V$_2$LaSr$_5$O$_7$N$_3$ (space group P-1, No. 2)
functional: hybrid DFT (HSE06)
theoretical VBM–CBM gap: 3.51 eV

GaHgLiS$_3$ (space group Cc, No. 9), start: r²SCAN
functional: GW (G0W0 from r2SCAN)
theoretical VBM–CBM gap: 3.17 eV

Ti4CoIn3 (space group P4/mmm)
functional: DFT (r2SCAN)
theoretical VBM–CBM gap: 0.00 eV

In$_{13}$Ge$_2$B$_2$As$_{15}$S$_{64}$ (space group P1, No. 1)
functional: hybrid DFT (HSE06)
theoretical VBM–CBM gap: 2.29 eV

ZrSrN$_2$ (space group P4/nmm, No. 129)
functional: DFT (r2SCAN)
theoretical VBM–CBM gap: 1.70 eV

YB$_2$C (space group Pmma, No. 51), lattice fixed to that of UB$_2$C
functional: HISS
theoretical VBM–CBM gap: 0.00 eV

RbZn$_2$BO$_3$Cl$_2$ (space group R32, No. 155)
functional: hybrid DFT (HSE06)
theoretical VBM–CBM gap: 5.61 eV
observed: optical gap = 6.25 eV (UV absorption edge)

BaCa2V2O8 (space group R-3)
functional: hybrid DFT (HSE06)
theoretical VBM–CBM gap: 5.39 eV

NiNb3Se6 (space group P6322)
functional: hybrid DFT (HSE06)
theoretical VBM–CBM gap: 0.00 eV

PtLa$_4$S$_7$ (space group C2/m, No. 12)
functional: DFT (r2SCAN)
theoretical VBM–CBM gap: 0.00 eV

GaRhVTi (space group F-43m, No. 216), (110) face, d$_{slab}$ = 4.3 Å
functional: DFT (r2SCAN)
theoretical VBM–CBM gap: 0.00 eV

lanthanum diselenide (space group Immm, No. 71), +1.5% (010) biaxial strain
functional: r2SCAN0+SOC
theoretical VBM–CBM gap: 2.73 eV
observed: LaSe2 (P21/c): band gap = 1.06 eV (film, optical transmission)